{"formula": "GaFe5", "sg": "Cmmm, no. 65", "case": "double counting: fixed, kelvin: 600", "xc": "r²SCAN+DMFT at 600 K with a fixed double counting, paramagnetic", "DMFT-calculated electronic gap of the paramagnet [eV]": 0.0, "largest PM-state long-lived site magnetic moment along one axis calculated with DMFT [μ_B]": 2.17, "max. local √⟨m_z²⟩ (DMFT) [μ_B]": 2.53}
{"formula": "scheelite-type WPbO4", "case": "started as I41/a", "experimental value": "volume = 15.04 Å³/atom (290 K, diffraction)", "xc": "GGA-PBEsol", "volume [Å3/atom]": 14.8}